Simulation summary

When monoclinic Fe4Co [No. 12] is calculated with mBEEF, the net spin moment is 2.43 μB per atom. When tetragonal TiAu2 [No. 139] is calculated with rev-vdW-DF2 (remark: in its own antiferromagnetic order), the net spin moment is 0.00 μB per atom. We ran r2SCAN+U on triclinic CoMn2O4 [No. 1] and found that its net spin moment is 0.00 μB per atom. Experiment gives CoMn2O4 (spinel) a saturation moment per atom of 0.014 μB (4 K). When Ba2Cu3O2Se2 [I4/mmm] is calculated with DFT (r2SCAN), the net spin moment is 0.00 μB per atom. We ran DFT (r2SCAN) on monoclinic NaTcO(PO4) [No. 15] and found that its net spin moment is 0.00 μB per atom. When monoclinic Na3CeI4Br2 [No. 5] is calculated with r2SCAN+U, the net spin moment is 0.10 μB per atom. When fcc La [Fm-3m] is calculated with DFT (r2SCAN), the net spin moment is 0.00 μB per atom. We ran r2SCAN+U on monoclinic CaCo4O8 [No. 12] and found that its net spin moment is 0.00 μB per atom. When tetragonal AgCd2GaO4 [No. 121] is calculated with DFT (r2SCAN), the net spin moment is 0.00 μB per atom. When hexagonal UB2 [No. 191] is calculated with rVV10, the net spin moment is 0.00 μB per atom. When tetragonal LaCo2Ge2 [No. 129] is calculated with DFT (r2SCAN), the net spin moment is 0.00 μB per atom. We ran DFT (r2SCAN) on monoclinic Gd5As2O10Br [No. 12] and found that its net spin moment is 0.00 μB per atom. When orthorhombic Ba2WS5 [No. 62] is calculated with DFT (r2SCAN), the net spin moment is 0.00 μB per atom. When Ca3OsN3 [P63/m] is calculated with DFT (r2SCAN), the net spin moment is 0.00 μB per atom. We ran r2SCAN+U on triclinic LiCr2TiO6 [No. 1] and found that its net spin moment is 0.50 μB per atom. We ran DFT-PBEsol on hexagonal TaWCo6 [No. 187] and found that its net spin moment is 0.00 μB per atom. When triclinic Na5Mn3Sb2O10 [No. 1] is calculated with r2SCAN+U (remark: the magnetic order is undecided), the net spin moment is 0.25 μB per atom. We ran DFT (r2SCAN) on cubic Na3Ga3As4O12 [No. 219] and found that its net spin moment is 0.00 μB per atom. We ran hybrid DFT (HSE06) on tetragonal EuNiZnAl2 [No. 107] and found that its net spin moment is 1.43 μB per atom. We ran DFT-PBEsol on cubic Ba2MnTaO6 [No. 225] and found that its net spin moment is 0.40 μB per atom. When CuCr2Se4 [Fd-3m] is calculated with hybrid DFT (HSE06), the net spin moment is 0.81 μB per atom. In experiments on it, the net moment is 0.719 μB/atom (give or take 0.13, at 4.2 K, by magnetisation measurement). When hexagonal Y2O2S [No. 194] is calculated with DFT (r2SCAN), the net spin moment is 0.00 μB per atom. We ran DFT (r2SCAN) on rhombohedral Li8ScO6 [No. 148] and found that its net spin moment is 0.07 μB per atom. When monoclinic NaLi23Nb8O32 [No. 8] is calculated with hybrid DFT (HSE06), the net spin moment is 0.00 μB per atom.